First-principles data

Q: What does r2SCAN+D3(BJ)-ATM give for a 2D form of TiSn4S5Se5 (remark: doubtful)?
A: The electron affinity is 5.69 eV.

Q: What does r²SCAN give for BaAg5Ga2 [Immm]?
A: The field gradient Vzz (Ba) is -5.16 ×10²¹ V/m², the field gradient's asymmetry (Ba) is 0.85, the quadrupole coupling size (Ba) is 29.5 MHz, the highest NQR line (Ba) is 16.4 MHz, the field gradient Vzz (Ga) is -5.69 ×10²¹ V/m² and the field gradient's asymmetry (Ga) is 0.88.

Q: What does r2SCAN+rVV10 give for C6H4MoN6O8Zn2 [I-42m]?
A: The highest phonon frequency is 3245 cm-1, the mean phonon frequency is 776 cm-1, the Debye temperature of the mean phonon frequency is 1489 K, the widest phonon gap is 1680 cm-1, the zero point energy is 144.4 meV/atom and the isochoric specific heat at 298 K is 0.675 J/(g K).

Task: estimate the r²SCAN result for LuW on amorphous HfO2 (remark: a learned potential made the glass; this method failed a lab check: effective work function on HfO₂).
Answer: effective work function 3.25 eV

Task: estimate the r²SCAN result for Cu5Au2Al2 [C2/m].
Answer: reflectance (450 nm) 52 %, reflectance (550 nm) 71 %, reflectance (633 nm) 72 % and reflectance (650 nm) 72 %

Q: What does r²SCAN give for monazite-type bismuth phosphate [P21/c]?
A: The gap slope with pressure is 25.4 meV/GPa, the calculated gap slope with log volume is -2.68 eV and the hydrostatic bulk modulus is 105 GPa.
In experiments on it, the bulk modulus is 101 GPa (monazite-type monoclinic (phase II), 300 K, high-pressure powder XRD).

Q: What does r²SCAN give for Sr2Cu4Zn3Ga [P-4m2]?
A: The field gradient Vzz (Sr) is -0.58 ×10²¹ V/m², the field gradient's asymmetry (Sr) is 0.28, the quadrupole coupling size (Sr) is 4.29 MHz, the highest NQR line (Sr) is 0.710 MHz, the field gradient Vzz (Ga) is -0.43 ×10²¹ V/m² and the field gradient's asymmetry (Ga) is 0.00.

Q: What does AM05 give for a thin film exposing the (101) face of Cu2Al5 (about 8 Å thick, with Co for the outermost Cu)?
A: The spin polarisation near the Fermi level is -31.23 %.

Task: estimate the r2SCAN with spin–orbit coupling result for holes in Bi2MgTe4 [R-3m] (remark: The undoped crystal's own electrons and holes change the coefficient by 10 μV/K or more up to 10¹⁹ per cm³ at 600 K and up to 10²⁰ at 900 K, and the second set's often at heavier doping and lower temperature too. Those values, of which some even have their sign reversed, hang on the gap, and on giving electrons and holes the same relaxation time. r2SCAN usually makes a gap too narrow. HSE06 gives these bands a gap of 0.32 eV).
Answer: highest power factor over relaxation time (300 K) 14 ×10¹⁰ W/(m K² s)

Q: What does r2SCAN+rVV10 give for Tl2BaThSe4 [P2/m]?
A: The distance to the next valence band is 0.85 eV.

Q: What does r2SCAN with HSE06 band edges give for an oxygen-on-phosphorus substitution in Be2Si2As3P [C2]?
A: The zero phonon line (electron capture at charge +1) is 1.04 eV, the relaxation energy (electron capture at charge +1) is 0.31 eV, the mean phonon energy (electron capture at charge +1) is 34 meV, the lower bound on the Huang Rhys factor (electron capture at charge +1) is 9.2, the classical barrier to nonradiative capture (electron capture at charge +1) is 0.44 eV and the emission peak if radiative (electron capture at charge +1) is 0.73 eV.

Q: What does r2SCAN+rVV10 give for Mg3ZnPo4 [P-43m]?
A: The energy above hull is 14 meV/atom, the cohesive energy is 2.72 eV/atom, the density is 5.77 g/cm³ and the formation energy with spin-orbit coupling is -0.497 eV/atom.

Q: What does r2SCAN+rVV10 and r2SCAN give for C6H15BrN3NaO3 [P31c]?
A: The strongest infrared line is 3458 cm-1, the strongest infrared line's intensity is 3545 km/mol, the total infrared intensity is 8265 km/mol and the highest polar longitudinal frequency is 3524 cm-1.

Q: What does r2SCAN+rVV10 give for Na3Pr2HoSe6 [C2/m]?
A: The nearest neighbours (Ho–Se) is 2.86 Å, the nearest neighbours (Pr–Se) is 2.97 Å and the nearest neighbours (Na–Se) is 2.99 Å.

Task: estimate the r²SCAN result for Ta4V2C3S3 [C2/c].
Answer: electrons per atom (filled shells, S 3p) 4.6 and band centre from the Fermi level (filled shells, S 3p) -5.87 eV

Task: estimate the r2SCAN+U result for BaFe2O(BO3)2 [R32].
Answer: electrons per atom (filled shells, Ba 5p) 5.9, band centre from the valence band top (filled shells, Ba 5p) -10.40 eV, electrons per atom (filled shells, Fe 3d) 5.7, band centre from the valence band top (filled shells, Fe 3d) -4.74 eV, electrons per atom (filled shells, B 2p) 1.0 and band centre from the valence band top (filled shells, B 2p) -4.30 eV